compound	symmetry	case	functional	remark	result	experiment
copper iron vanadium oxide CuFeV2O7	C2	-	r2SCAN+U shifted to the HSE06 gap	-	theoretical absorption threshold measured from the band-gap energy 0.02 eV; direct-transition absorption onset at α = 10 × 10⁴ cm⁻¹ 1.43 eV; optical absorption coefficient for vertical transitions at a wavelength of 589 nm 15 per μm; ideal solar cell efficiency for a 0.5 μm thick absorber with direct absorption only 33.0 %	-
PuHg3S2Cl6	C2/m	-	r2SCAN+rVV10	-	theoretical smallest valence-to-conduction band separation at the same k-point 1.00 eV	-
cobalt ruthenium sulfide CoRuS4	P21/c	-	r²SCAN	-	Co 3d orbital occupancy per atom 7.7; occupied Co 3d band center relative to the Fermi level -2.14 eV; Ru 4d orbital occupancy per atom 7.1; occupied Ru 4d band center relative to the Fermi level -2.89 eV; S 3p orbital occupancy per atom 4.3; occupied S 3p band center relative to the Fermi level -5.23 eV	-
Cs2NaAlBi2 intermetallic	Ibam	-	r2SCAN+rVV10	-	hole mass along the a-axis 0.72 m0; c-axis hole effective mass 1.3 m0; b-axis hole effective mass 5.1 m0	-
SrCe(AsO4)2	I-4	-	r²SCAN	-	Ce 5d orbital occupancy per atom 1.3; centroid of the occupied Ce 5d PDOS (E_VBM = 0) -3.16 eV; Ce 4f orbital occupancy per atom 0.8; centroid of the occupied Ce 4f PDOS (E_VBM = 0) -1.26 eV; As 4s orbital occupancy per atom 0.6; centroid of the occupied As 4s PDOS (E_VBM = 0) -7.89 eV	-
C10H6F6N2O2	P-1	at 6 gigapascals	revM11	-	theoretical band gap 8.82 eV	-
elpasolite BiNaCs2Cl6	-	cell and ions relaxed in r2SCAN+rVV10	CAM-B3LYP	-	theoretical band gap 7.46 eV	optical gap 3.1 eV (powder, diffuse reflectance)
Fm-3m RbCl(100) on P21/c Ag2SiS3(001)	-	-	r2SCAN+rVV10	-	ideal work of separation (W_sep) 0.347 J/m²; closest atomic contact across the interface 2.62 Å; dipole-induced potential shift at the interface -0.795 eV	-
Al2In2PAs3	P-4m2	under biaxial strain of +1% in the (110) plane	HSE06	-	lowest optical phonon frequency at Γ (imaginary shown as negative) 60.84 cm-1	-
La2FeRu2 intermetallic	Immm	-	r²SCAN	-	magnetization M 0.00 μ_B/atom	-
Pb3Zr2TiO9	Cm	-	r²SCAN	-	formation energy -2.65 eV per atom	-
copper zirconium oxide CuZrO3	P21/c	-	r²SCAN	-	atomic volume 11.2 Å3/atom	-
calcite-type VBO3	-	at T = 600 K	r2SCAN+U	-	force from third-order IFCs as % of that from second-order IFCs at classical thermal displacements 17; percentage share of four-phonon interactions in the scattering of heat-conducting phonons 7; coherences' conductivity κC as a percentage of total lattice thermal conductivity 3	-
IrSbTe4	Pc	-	r2SCAN+rVV10	-	atomic volume 27.7 Å3/atom	-
lanthanum indium selenide La3InSe2	Immm	-	r2SCAN+rVV10	-	plasma frequency 2.42 eV; square root of the mean-square Fermi velocity 4.85 ×10⁵ m/s; ρλ 41.6 ×10⁻¹⁶ Ω m²; lowest plasma frequency ωp 2.15 eV; Drude plasma energy (maximum over directions) 2.59 eV; resistivity–mean free path product along the best axis 33.5 ×10⁻¹⁶ Ω m²	-
CaPdAu3 intermetallic	Cmcm	-	r²SCAN	-	orbital-resolved DOS at EF for Ca 3d (eV⁻¹ per Ca atom) 0.19; orbital-resolved DOS at EF for Pd 4d (eV⁻¹ per Pd atom) 0.35; orbital-resolved DOS at EF for Au 5d (eV⁻¹ per Au atom) 0.082	-
La2Zn5In3 intermetallic	Ibam	-	r²SCAN	-	average La Bader charge 1.47 e; average Zn Bader charge -0.33 e; average In Bader charge -0.42 e	-
ZrGe2O6	C2/c	-	r²SCAN	-	energy separation between the two highest valence bands 0.01 eV	-
Al2Cu2PtIrTi2	P-4m2	-	M06-SX	-	theoretical band gap 0.00 eV	-
CuZn intermetallic	C2/m	-	r²SCAN	-	optical dielectric constant (real part, 633 nm) -14; absorptive part ε2 of the complex permittivity for 633 nm light 6.5	-
RbGeCl3	P21/m	-	HSE06	-	theoretical smallest valence-to-conduction band separation at the same k-point 4.63 eV; theoretical band-gap energy (incl. SOC) 4.61 eV	optical gap 3.9 eV (powder, UV-visible absorption edge)
CaCo2Zn3 intermetallic	P6/mmm	-	r²SCAN	-	magnetization M 0.00 μ_B/atom	-
Hf6CrPb2 intermetallic	P-62m	-	OFR2	-	mean density of states in a window of roughly ±0.4 eV centred on EF 0.823 states/eV per atom	-
lanthanum zirconium magnesium hafnium oxide glass (La0.32Zr0.29Mg0.21Hf0.18O1.63)	-	-	r2SCAN+rVV10	a learned potential made the glass	volumetric mass density 6.14 g/cm3	-